Calculated properties

## CrTeSe$_4$ [P2/m], at a temperature of 300 K
r2SCAN+rVV10 results
50% thermal conductivity accumulation frequency: 49 cm⁻¹
90% thermal conductivity accumulation frequency: 103 cm⁻¹

## Al$_3$Rh [Pm$\bar{3}$n]
optB88-vdW results
calculated energy band gap: 0.0 eV

## TaCoGa5 [P4/mmm]
r2SCAN meta-GGA results
orbital-resolved DOS at E$_F$ for Ta 5d (eV⁻¹ per Ta atom): 0.89
orbital-resolved DOS at E$_F$ for Co 3d (eV⁻¹ per Co atom): 0.44
orbital-resolved DOS at E$_F$ for Ga 4s (eV⁻¹ per Ga atom): 0.049
orbital-resolved DOS at E$_F$ for Ga 4p (eV⁻¹ per Ga atom): 0.17

## PbO [P2$_1$2$_1$2$_1$]
r2SCAN+rVV10 results
ΔE$_f$: -1.2 eV/atom
observed: PbO (phase not stated): formation enthalpy -219 kJ/mol, or -1.135 eV/atom (298 K)

## EuMn2As2 [P-3m1]
r2SCAN meta-GGA results
electric field gradient (EFG) V$_{zz}$ at europium nuclei: -1.17 ×10²¹ V/m²
η$_Q$(Eu): 0.00
Eu NQCC (absolute value): 25.5 MHz
highest NQR transition frequency for Eu: 7.66 MHz
electric field gradient (EFG) V$_{zz}$ at manganese nuclei: -1.45 ×10²¹ V/m²
η$_Q$(Mn): 0.00

## MnLa$_2$O$_6$ [C2/c]
r2SCAN+U results
minimum Mn–O interatomic distance: 1.63 Å
minimum La–O interatomic distance: 2.38 Å

## ZrCu$_3$Cs$_2$F$_{12}$ [P2$_1$/m]
r2SCAN+U results
occupation n_5p per Cs atom: 6.0
mean energy of the filled cesium 5p states measured from the valence band edge: -5.53 eV
occupation n_3d per Cu atom: 9.1
mean energy of the filled copper 3d states measured from the valence band edge: -2.73 eV
occupation n_4d per Zr atom: 1.5
mean energy of the filled zirconium 4d states measured from the valence band edge: -3.98 eV

## In$_2$Ni$_3$Se$_2$ [R$\bar{3}$m]
DFT-LDA results
average DOS within approximately ±0.2 eV of the Fermi level: 0.539 states/eV per atom

## InMgHo [P$\bar{6}$2m], electrons in the conduction band
HSE06 hybrid DFT results
thermopower at 900 K for a doping level of 1e+18 cm⁻³: -27 μV/K
thermopower at 900 K for a doping level of 1e+19 cm⁻³: -27 μV/K
thermopower at 900 K for a doping level of 1e+20 cm⁻³: -28 μV/K
thermopower at 900 K for a doping level of 1e+21 cm⁻³: -33 μV/K

## FeAs4 [C2221], S on As's site, site 8c at 0.22 0.48 0.7
r2SCAN with HSE06 band edges results
unpaired-electron count n$_{unp}$ at a net charge of +1: 0.00
unpaired-electron count n$_{unp}$ at a net charge of 0: 1

## InNb$_4$C$_2$As [P$\bar{6}$m2]
r2SCAN meta-GGA results
real permittivity ε′ at 633 nm: 6.9
imaginary relative permittivity (2nk) at 633 nm: 21

## brownmillerite In$_2$Sr$_2$O$_5$ [Ima2], under uniaxial strain of +0.8% in the [100] direction
PET-MAD-S 1.6 (machine-learned potential) results
volume: 16 Å³/atom
observed: unstrained In2Sr2O5 (Ima2): volume 15.46 Å³/atom (diffraction)

## Pt$_3$LaSi [I4mm]
r2SCAN meta-GGA results
occupation n_5d per La atom: 2.1
occupied La 5d band centre relative to E$_F$: -3.34 eV
occupation n_4f per La atom: 0.2
occupied La 4f band centre relative to E$_F$: -2.58 eV
occupation n_5d per Pt atom: 9.0
occupied Pt 5d band centre relative to E$_F$: -3.81 eV

## PtTaTi$_2$ [P4$_2$/mmc]
r2SCAN meta-GGA results
rigidity modulus: 98.0 GPa
modulus of elasticity: 251 GPa
transverse contraction ratio: 0.28
volumetric mass density: 12 g/cm^3
incompressibility K: 191 GPa
elastic anisotropy index Aᵁ: 0.24

## PdTeO$_3$ [P2$_1$/m]
r2SCAN+rVV10 results
rigidity modulus: 19.4 GPa
modulus of elasticity: 50.3 GPa
transverse contraction ratio: 0.30
volumetric mass density: 6.19 g/cm^3
incompressibility K: 39.7 GPa
elastic anisotropy index Aᵁ: 4.1

## Rh$_{0.5}$W$_{0.5}$O$_2$ [P4$_2$/mnm], configurationally random alloy
r2SCAN+U results
volume: 11 Å³/atom

## Cd$_4$RbP$_2$Sb [R$\bar{3}$m], with the lattice vectors of RbCd$_4$P$_2$As
HSEsol+SOC results
calculated minimum direct band gap: 0.172 eV

## K2CeMgSe4 [P2/m]
r2SCAN+rVV10 results
minimum Mg–Se interatomic distance: 2.81 Å
minimum Ce–Se interatomic distance: 2.82 Å
minimum K–Se interatomic distance: 3.24 Å

## Ni$_2$Pt, (001)-oriented film, ≈11-Å-thick layer
HSE06 hybrid DFT results
remark: doubtful: the cells may be in different spin or electronic states, so their differences needn't come from the stated change
average DOS within approximately ±0.2 eV of the Fermi level: 0.281 states/eV per atom
near-E$_F$ spin polarization: -34.44 %
maximum spin magnetic moment on a single atom: 1.208 Bohr magnetons

## V$_4$MnMgO$_{12}$ [C2]
r2SCAN+U results
rigidity modulus: 19.2 GPa
modulus of elasticity: 50.6 GPa
transverse contraction ratio: 0.32
volumetric mass density: 3.25 g/cm^3
incompressibility K: 42.1 GPa
elastic anisotropy index Aᵁ: 1.5

## Ta$_3$AsTe$_3$ [P6$_3$/m], (12$\bar{3}$1) face
r2SCAN meta-GGA results
surface energy γ: 0.7 J/m^2

## AgHg2F6 [P42/mnm]
r2SCAN meta-GGA results
magnitude of m$_s$(Ag) with SOC: 0.53 Bohr magnetons

## Cs$_2$NaMnC$_6$N$_6$ [P2$_1$/c]
r2SCAN meta-GGA results
band gap pressure coefficient: -22.9 meV/GPa
calculated bandgap volume deformation potential α$_V$: 0.45 eV
calculated direct band gap deformation potential ∂E$_g$,dir/∂ln V: 0.45 eV
normalized volume derivative of the magnetic moment, (V/M)(dM/dV): -0.03
incompressibility K: 19.8 GPa

## rhombohedral LaAlO$_3$(10$\bar{1}$4) with a SrTiO$_3$(110) overlayer
r2SCAN+rVV10 results
interface separation energy: 3.52 J/m^2
shortest nearest-neighbor distance across the interface: 1.89 Å
interfacial dipole: 0.0953 eV